monoclinic NaH₃S₂ (C2/m) was studied in HSE06, where its calculated band gap equals 4.53 eV. Within PBEsol, hexagonal zirconium niobium carbide (ZrNb₂C) (P6₃/mmc) is found to have a lowest optical phonon frequency at Γ (imaginary shown as negative) of -69.42 cm^-1. Within r²SCAN, CdTe (cadmium telluride) ((001) plane strained biaxially by -2.4%) is found to have a CBM effective mass of 0.09 m0. In experiments on unstrained CdTe (cubic, F-43m), the electron mass is 0.096 m_e. Within r²SCAN, ThSi2-type barium digermanide is found to have a mass density of 5.55 g/cc, an energy relative to competing phases of 49 meV atom⁻¹, a cohesive energy of 3.85 eV atom⁻¹ and a DOS at EF of 0.37 per eV per atom. Measurements on BaGe2 (I41/amd) find a density of 5.6 g/cm³ (alpha-ThSi2 type, high-pressure phase, measured density). PbSb2O6-type calcium metaantimonate was studied in r²SCAN+rVV10, where its mass density equals 5.30 g/cc, its energy relative to competing phases equals -65 meV atom⁻¹ and its cohesive energy equals 4.90 eV atom⁻¹. Within r²SCAN+rVV10, rhombohedral In₂ZrBr₃Cl₃ (R3) is found to have a calculated Eg (direct) of 2.70 eV. Within PBEsol with the coupling to phonons, cubic intermetallic YMgRh₄ (F4̄3m) is found to have a γ of 14.04 mJ/(mol K²). tetragonal niobium technetium telluride (Nb₄TcTe₄) (I4/m) was studied in r²SCAN, where its formation energy equals -0.43 eV atom⁻¹. Within r²SCANh, ThRuC2 (Amm2) is found to have a mass density of 10.31 g/cc. tetragonal gallium germanide (Ga₂Ge) (I4/mcm) was studied in MACE-MPA-0 (machine-learned potential), where its formation energy equals 0.10 eV atom⁻¹. Within LDA, cubic intermetallic Pt₇Cu (Fm3̄m) is found to have a near-Fermi-level density of states (DOS, window half-width ≈ 0.2 eV) of 1.163 states/eV per atom. hexagonal ordered Hf₀.₅Zr₀.₅N (P6̄m2) was studied in PBEsol, where its C33 equals 557.3 GPa, its C44 equals 125.3 GPa, its ħω_p (directional average) equals 5.024 eV, its in-plane Drude plasma frequency equals 3.538 eV, its Drude plasma frequency for light polarized along c equals 7.121 eV and its direction-averaged resistivity scaling figure of merit (ρ0λ) equals 13.25 10⁻¹⁶ Ω m². Within HSE06, Ga2AlN3 (I-4m2) (+1% biaxial strain in the (001) plane) is found to have a calculated minimum direct band gap of 3.720 eV. Experiment gives Ga2AlN3 (alloy, P63mc) a band gap of 4.09 eV (film, photoluminescence peak). famatinite-type Cu₃AsSe₄ was studied in HSE06, where its calculated band gap equals 0.42 eV. When it is measured, the band gap is 0.88 eV (298 K). tetragonal intermetallic Dy₂HgSn₂ (P4/mbm) was studied in r²SCAN, where its V/N equals 26.0 A^3/atom. cubic LiBaF₃ (lithium barium fluoride) (Pm3̄m) (4 GPa) was studied in PBEsol, where its lowest optical phonon frequency at Γ (imaginary shown as negative) equals 153.1 cm^-1, its κl,avg (300 K) equals 4.094 W/(m·K) and its average lattice thermal conductivity of the isotopically pure crystal at 300 K equals 4.108 W/(m·K).